At the DFT (LDA) level, rock-salt GaN (+1.5% biaxial strain parallel to (110)) shows a minimum optical phonon frequency ω_min at the Γ point (imaginary modes negative) of 160.5 cm-1.
According to DFT (r2SCAN), Cs4Cu3Ag (#25) (+1% biaxial strain parallel to (001)) has a minimum optical phonon frequency ω_min at the Γ point (imaginary modes negative) of 14.00 cm-1.
At the DFT-PBEsol level, Bi2O2Se (I4/mmm) (-0.5% uniaxial strain along [100]) shows a minimum optical phonon frequency ω_min at the Γ point (imaginary modes negative) of 53.65 cm-1, an isotropic average of the lattice thermal conductivity tensor at room temperature of 2.691 W/(m K), a κL perpendicular to c at room temperature of 3.239 W/(m K), a lattice thermal conductivity κL along c at room temperature of 1.595 W/(m K) and a Tr(κL)/3 at room temperature with zero isotopic mass variance of 2.711 W/(m K). As measured, unstrained Bi2O2Se (I4/mmm) has a thermal conductivity of 1 W/(m K) (polycrystal, 295 K, measured total). As measured, unstrained Bi2O2Se (I4/mmm) has a thermal conductivity of 1.74 W/(m K) (single crystal, in the basal plane, 300 K, frequency-domain thermoreflectance) and a thermal conductivity of 0.92 W/(m K) (single crystal, along c, 300 K, frequency-domain thermoreflectance).
At the SevenNet-l3i5 (machine-learned potential) level, La3Cu4Al4 (#217) shows a minimum optical phonon frequency ω_min at the Γ point (imaginary modes negative) of 64.10 cm-1.
According to DFT (r2SCAN), Nb2CuCS2 (P3m1) (at 10 GPa) has a minimum optical phonon frequency ω_min at the Γ point (imaginary modes negative) of 101.3 cm-1.
According to DFT-PBEsol, HfTiMo2N4 (#10) has a minimum optical phonon frequency ω_min at the Γ point (imaginary modes negative) of 131.6 cm-1.
At the DFT-PBEsol level, Nb3W2Mo2 (R-3m) shows a minimum optical phonon frequency ω_min at the Γ point (imaginary modes negative) of 138.0 cm-1.
According to DFT-PBEsol, Ta2Pd (#140) has a minimum optical phonon frequency ω_min at the Γ point (imaginary modes negative) of 61.72 cm-1, a phonon-induced electrical resistivity parallel to the basal plane at room temperature of 99.80 μΩ-cm, a ρc (phonon-limited, 300 K) of 52.64 μΩ-cm, a total EPC strength λ of 0.838 and a mean free path of electrons at room temperature of 1.785 nm.
At the HISS level, SrMgZnGa2 (#119) ((110)-plane biaxial strain: +1.5%, cell clamped out of plane) shows a minimum optical phonon frequency ω_min at the Γ point (imaginary modes negative) of 93.72 cm-1.
At the SevenNet-l3i5 (machine-learned potential) level, SrZrPd2 (#123) shows a minimum optical phonon frequency ω_min at the Γ point (imaginary modes negative) of 39.38 cm-1.
At the r2SCAN+rVV10 level, Hf2ZrSe4Te2 (#156) (under an applied pressure of 3 GPa) shows a minimum optical phonon frequency ω_min at the Γ point (imaginary modes negative) of 25.48 cm-1.
At the DFT-PBEsol level, Sr4SSe3 (#166) shows a minimum optical phonon frequency ω_min at the Γ point (imaginary modes negative) of 62.85 cm-1, an isotropic average of the lattice thermal conductivity tensor at room temperature of 7.406 W/(m K), a κL perpendicular to c at room temperature of 7.540 W/(m K), a lattice thermal conductivity κL along c at room temperature of 7.138 W/(m K) and a Tr(κL)/3 at room temperature with zero isotopic mass variance of 7.626 W/(m K).
At the DFT-PBEsol level, Sr2MgZn (R3m) shows a minimum optical phonon frequency ω_min at the Γ point (imaginary modes negative) of 69.93 cm-1, a phonon-induced electrical resistivity parallel to the basal plane at room temperature of 47.68 μΩ-cm, a ρc (phonon-limited, 300 K) of 69.65 μΩ-cm, a total EPC strength λ of 0.623 and a mean free path of electrons at room temperature of 3.578 nm.
At the DFT (r2SCAN) level, chalcopyrite ZnGeAs2 (+3.6% biaxial strain parallel to (110)) shows a minimum optical phonon frequency ω_min at the Γ point (imaginary modes negative) of 77.10 cm-1.
According to DFT-PBEsol, Cd2MgSeTe2 (C2) has a minimum optical phonon frequency ω_min at the Γ point (imaginary modes negative) of 24.71 cm-1, an isotropic average of the lattice thermal conductivity tensor at room temperature of 1.015 W/(m K) and a Tr(κL)/3 at room temperature with zero isotopic mass variance of 1.019 W/(m K).
According to PET-OMat-S+D3(BJ) (machine-learned potential), In3Ga4P7 (#160) has a minimum optical phonon frequency ω_min at the Γ point (imaginary modes negative) of 33.84 cm-1, an isotropic average of the lattice thermal conductivity tensor at room temperature of 28.38 W/(m K), a κL perpendicular to c at room temperature of 31.52 W/(m K), a lattice thermal conductivity κL along c at room temperature of 22.09 W/(m K) and a Tr(κL)/3 at room temperature with zero isotopic mass variance of 29.15 W/(m K).
According to DFT (r2SCAN), In2GaAl2As5 (#119) has a minimum optical phonon frequency ω_min at the Γ point (imaginary modes negative) of 49.77 cm-1, an isotropic average of the lattice thermal conductivity tensor at room temperature of 18.38 W/(m K), a κL perpendicular to c at room temperature of 21.94 W/(m K) and a Tr(κL)/3 at room temperature with zero isotopic mass variance of 18.44 W/(m K).
According to PBEsol+SOC, Hf3Sn (#221) (lattice fixed to that of Ti3Sn) has a minimum optical phonon frequency ω_min at the Γ point (imaginary modes negative) of 158.9 cm-1.
According to hybrid DFT (HSE06), NbPd2Al (#123) (under an applied pressure of 6 GPa) has a minimum optical phonon frequency ω_min at the Γ point (imaginary modes negative) of 121.7 cm-1.
At the MACE-MPA-0 (machine-learned potential) level, SnGe4Si (#44) (under an applied pressure of 1.5 GPa) shows a minimum optical phonon frequency ω_min at the Γ point (imaginary modes negative) of 68.67 cm-1.
According to PET-MAD-S 1.6 (machine-learned potential), CuPt4 (I4/m) (+0.8% biaxial strain in the (001) plane) has a minimum optical phonon frequency ω_min at the Γ point (imaginary modes negative) of 90.97 cm-1.
At the PET-OMat-S (machine-learned potential) level, Ir4Ga3Al (#123) shows a minimum optical phonon frequency ω_min at the Γ point (imaginary modes negative) of 55.21 cm-1.
At the DFT (LDA) level, In2SnF4 (#139) shows a minimum optical phonon frequency ω_min at the Γ point (imaginary modes negative) of 51.40 cm-1.
According to DFT-PBEsol, Co3Ge (#139) has a minimum optical phonon frequency ω_min at the Γ point (imaginary modes negative) of 195.4 cm-1.